With r2SCAN, we obtain for Heusler InAu2Tb a shear modulus of 23.7 GPa, a Young's modulus of 66.1 GPa, a Poisson ratio of 0.39, a density of 13.2 g/cm³, a hydrostatic bulk modulus of 103 GPa and a universal anisotropy index of 1.0. Calculations on hübnerite (WMnO4) with r2SCAN+U yield a shear modulus of 55 GPa and a Young's modulus of 145 GPa. Calculations on GaCuSeS [I2_12_12_1, orthorhombic] with r2SCAN yield a shear modulus of 35 GPa and a Young's modulus of 92 GPa. Calculations on SnYbPb3SrTe6 [P3m1, trigonal] with r2SCAN+rVV10 yield a shear modulus of 25 GPa and a Young's modulus of 64 GPa. Calculations on Cu2BaTe2 [Pnma, orthorhombic] with r2SCAN yield a shear modulus of 22 GPa and a Young's modulus of 59 GPa. With r2SCAN, we obtain for Hf2CSe MAX phase a shear modulus of 120 GPa, a Young's modulus of 292 GPa, a Poisson ratio of 0.21, a density of 11.7 g/cm³, a hydrostatic bulk modulus of 169 GPa and a universal anisotropy index of 0.05. With r2SCAN+rVV10, we obtain for Ta2AcO6 [P4/mmm, tetragonal] a shear modulus of 117 GPa and a Young's modulus of 299 GPa. With r2SCAN, we obtain for BaMgC2O6 [R-3, rhombohedral] a shear modulus of 35.0 GPa, a Young's modulus of 91.3 GPa, a Poisson ratio of 0.30, a density of 3.84 g/cm³, a hydrostatic bulk modulus of 66.6 GPa and a universal anisotropy index of 3.0. When BaMgC2O6 (R-3c) is measured, the bulk modulus is 66.2 GPa (single crystal, single-crystal X-ray diffraction in a diamond-anvil cell). When BaMgC2O6 (norsethite) is measured, the density is 3.84 g/cm³ (calculated from X-ray cell). Calculations on AuCoO2 [P6_3/mmc, hexagonal] with r2SCAN+U yield a shear modulus of 77 GPa and a Young's modulus of 206 GPa. Calculations on Ca2CuP [Amm2] with r2SCAN yield a shear modulus of 35.0 GPa, a Young's modulus of 86.1 GPa, a Poisson ratio of 0.23, a density of 3.25 g/cm³, a hydrostatic bulk modulus of 52.5 GPa and a universal anisotropy index of 0.30. With r2SCAN, we obtain for Zn2Mg6Ca [P4/mmm, tetragonal] a shear modulus of 16 GPa and a Young's modulus of 43 GPa. Calculations on IrIn2O6 [P4_2/mnm, tetragonal] with r2SCAN yield a shear modulus of 62 GPa and a Young's modulus of 168 GPa. Calculations on Nb5AlSb2 [I4/mcm] with r2SCAN yield a shear modulus of 94 GPa and a Young's modulus of 238 GPa. With r2SCAN, we obtain for YAgGa [Imm2] a shear modulus of 47.6 GPa, a Young's modulus of 120 GPa, a Poisson ratio of 0.26, a density of 7.06 g/cm³, a hydrostatic bulk modulus of 83.2 GPa and a universal anisotropy index of 0.13. With r2SCAN, we obtain for Ag4Mg [I4/m, tetragonal] a shear modulus of 29.7 GPa, a Young's modulus of 80.5 GPa, a Poisson ratio of 0.35, a density of 8.69 g/cm³, a hydrostatic bulk modulus of 91.5 GPa and a universal anisotropy index of 1.8. With r2SCAN+rVV10, we obtain for tetragonal CdAg2I4 [I-42m, tetragonal] a shear modulus of 5.2 GPa, a Young's modulus of 14.2 GPa, a Poisson ratio of 0.37, a density of 5.41 g/cm³, a hydrostatic bulk modulus of 18.1 GPa and a universal anisotropy index of 1.5. Calculations on Au2Ca3As [P-3m1, trigonal] with r2SCAN yield a shear modulus of 23.4 GPa, a Young's modulus of 60.8 GPa, a Poisson ratio of 0.30, a density of 6.90 g/cm³, a hydrostatic bulk modulus of 50.0 GPa and a universal anisotropy index of 0.15. With r2SCAN, we obtain for Al4GaZn4 [I4/mmm, tetragonal] a shear modulus of 20.1 GPa, a Young's modulus of 55.9 GPa, a Poisson ratio of 0.39, a density of 5.23 g/cm³, a hydrostatic bulk modulus of 85.1 GPa and a universal anisotropy index of 0.61. With r2SCAN, we obtain for Pt3CaO4 [Pm-3n, cubic] a shear modulus of 59.2 GPa, a Young's modulus of 162 GPa, a Poisson ratio of 0.37, a density of 11.7 g/cm³, a hydrostatic bulk modulus of 208 GPa and a universal anisotropy index of 0.01. Calculations on Sc4Co3Al16 [P4/mmm] with r2SCAN yield a shear modulus of 73 GPa and a Young's modulus of 178 GPa. Calculations on CuNd3SiS7 [P6_3, hexagonal] with r2SCAN yield a shear modulus of 37.9 GPa, a Young's modulus of 96.7 GPa, a Poisson ratio of 0.28, a density of 4.78 g/cm³, a hydrostatic bulk modulus of 71.7 GPa and a universal anisotropy index of 0.06. In the lab, it shows a density of 4.901 g/cm³ (hexagonal, X-ray density from lattice parameters). With r2SCAN, we obtain for CuTe2 [Pa-3, cubic] a shear modulus of 22.4 GPa, a Young's modulus of 59.0 GPa, a Poisson ratio of 0.32, a density of 7.24 g/cm³, a hydrostatic bulk modulus of 54.7 GPa and a universal anisotropy index of 0.27. With r2SCAN, we obtain for Pt2Mn [I4_1/amd, tetragonal] a shear modulus of 89.1 GPa, a Young's modulus of 234 GPa, a Poisson ratio of 0.31, a density of 16.5 g/cm³, a hydrostatic bulk modulus of 206 GPa and a universal anisotropy index of 0.43. Calculations on InTiZrN [P6_3mc, hexagonal] with r2SCAN yield a shear modulus of 92 GPa and a Young's modulus of 229 GPa.